When 2H-zinc sulphide (+3% equibiaxial strain in (0001)) is calculated with PBEsol+D3(BJ), the volume is 19.5 Å³ per atom. Measurements on unstrained ZnS (P63mc) find a volume of 19.81 Å³/atom (diffraction).